Within r²SCAN+U, monoclinic CaMnF₆ [C2/m] is found to have an electric field gradient Vzz at Ca of 0.38 ×10²¹ V/m², an EFG asymmetry (Ca) of 0.10, a magnitude of CQ(Ca) of 0.370 MHz, a position of the highest-frequency peak in the calcium NQR spectrum of 0.079 MHz, an electric field gradient Vzz at Mn of -0.043 ×10²¹ V/m² and an EFG asymmetry (Mn) of 0.95.

Within r2SCAN, tetragonal Pd₅AuBi [P4/mmm] is found to have a cell volume per atom of 17.6 A^3/atom.

LiAgIn2Se3Te [P1] was studied in PBEsol, where its E_form equals -0.55 eV per atom.

the monoclinic ZrTaO₄ (001) surface [P2₁/c] (5.3 Å thin film) was studied in r2SCAN, where its electronic density of states near the Fermi level (within about 0.2 eV) equals 0.498 states/eV per atom.

Within r²SCAN+D3(BJ), Ti4Te5S3 [Cm] is found to have an E_form of -1.10 eV per atom.

Within r2SCAN, B₂₂Co₇₈ glass (remark: a learned potential made the glass) is found to have a harmonic heat capacity at 500 K of 0.485 J/g·K and a harmonic heat capacity at 600 K of 0.494 J/g·K.

La at the Ba position (LaBa) in tetragonal Ba₄TiSb₄ [P4₂/nmc] was studied in r²SCAN+rVV10 with HSE06 band edges, where its donor level (0/+) above Ev equals 0.76 eV and its donor level (0/+) below Ec equals 0.33 eV.

Within r2SCAN, tetragonal CeCoGe₃ [I4mm] is found to have a Drude plasma energy ħΩ_p of 2.34 eV, an RMS Fermi velocity of 3.04 ×10⁵ m/s, a figure of merit ρ0λ of 29.6 ×10⁻¹⁶ Ω m², a ħω_p,min of 2.19 eV, a maximum plasma energy ħω_p of 2.61 eV and a ρλ product along the best axis of 24.4 ×10⁻¹⁶ Ω m².

N-type carriers in monoclinic Li₆AsS₅I [Cc] was studied in r²SCAN + SOC, where its Seebeck coefficient at 300 K and a carrier concentration of 1e+18 cm⁻³ equals -356 μV/K and its Seebeck coefficient at 300 K and a carrier concentration of 1e+19 cm⁻³ equals -171 μV/K.

Ti (0001) [P6₃/mmc] on top of P (010) [Cmce] was studied in r²SCAN+rVV10 (remark: this method failed a lab check: work of separation), where its ideal work of separation equals 3.43 J/m2.

Within r²SCAN+U, monoclinic ZnVF₅ [P2₁/c] is found to have an E_form of -2.90 eV per atom.

Within r2SCAN, the (011) surface of Sc3NbP2 [Pmc21] is found to have an E_surf of 1.45 J/m2.

Within r2SCAN, the Mössbauer signal from 99Ru nuclei in tetragonal Y₅Mg₄Ru [P4/mmm] is found to have an isomeric shift of ruthenium referred to Ru metal of -0.13 mm/s, a Ru quadrupole coupling constant of -0.01 mm/s, an electric field gradient Vzz at Ru of -0.138 ×10²¹ V/m² and an EFG asymmetry (Ru) of 0.00.

alpha-Ce₂S₃ [Pnma] (temperature: 300 K) was studied in r2SCAN, where its size of cubic forces relative to harmonic forces in per cent for classical thermal motion equals 16, its four-phonon percentage of the total scattering rate of heat-carrying phonons equals 6 and its coherences' conductivity κC as a percentage of total lattice thermal conductivity equals 9.

Within r2SCAN, Ruddlesden–Popper Sr3Ti2O7 [I4/mmm] is found to have a cell volume per atom of 12.9 A^3/atom. As measured, it has a volume of 12.92 Å³/atom (diffraction).

Within r2SCAN, orthorhombic ordered MnAs₀.₇₅P₀.₂₅ [Pmm2] is found to have an E_form of -0.46 eV per atom.

A random solid solution of Co₂MnGe₀.₅Sn₀.₅ [Fm3̄m] was studied in r2SCAN, where its mean absolute spin magnetic moment within Co atomic spheres equals 1.04 Bohr magnetons, its mean absolute spin magnetic moment within Mn atomic spheres equals 3.26 Bohr magnetons and its mean absolute spin magnetic moment within Sn atomic spheres equals 0.05 Bohr magnetons.

Cd substituting for In (site 3 of 3) in Ca2In8Ga [Cmmm] (1 in 24) was studied in r2SCAN, where its unit-cell parameter a equals 6.813 Å, its unit-cell parameter b equals 6.790 Å, its c-axis lattice parameter equals 12.20 Å, its mean dopant-site bond length (CN = 11) equals 3.217 Å and its ΔV/V (per-atom volumes) equals -0.636 %.

Within r2SCAN, Ni₈₄P₁₆ glass (remark: a learned potential made the glass) is found to have a harmonic heat capacity at 500 K of 0.443 J/g·K and a harmonic heat capacity at 600 K of 0.448 J/g·K.

Within r2SCAN, calciotantite (CaTa₄O₁₁) is found to have an αV/3 at 1000 K of 5.9 ×10⁻⁶ K⁻¹ and an αV/3 at 1300 K of 6.0 ×10⁻⁶ K⁻¹.

vacancy-ordered double perovskite Rb₂SnCl₆ (uniaxially strained by +2% along [001], zero transverse strain) was studied in GW (G₀W₀@HSE06), where its computed smallest direct gap equals 5.675 eV. In experiments on unstrained Rb2SnCl6 (Fm-3m), the optical gap is 4.42 eV (powder, diffuse reflectance).

Within HSE06, Ga on Al's site next to Si on Al's site in alpha-Al2O3 [R-3c] is found to have a metastable donor level (0/+) above Ev of 7.24 eV, a metastable donor level (0/+) below Ec of 0.87 eV, a metastable acceptor level (-/0) above Ev of 6.69 eV, a metastable acceptor level (-/0) below Ec of 1.41 eV, a metastable double acceptor level (2-/-) above Ev of 7.79 eV and a metastable double acceptor level (2-/-) below Ec of 0.32 eV.

trigonal NaRhSe₂ [P3̄m1] was studied in r²SCAN+rVV10, where its E_form equals -0.84 eV per atom.

Within r2SCAN, tetragonal Sc₅Ga₂Ge [I4/mcm] is found to have a saturation magnetization of 0.057 T and a spin polarization P at the Fermi energy of 35 %.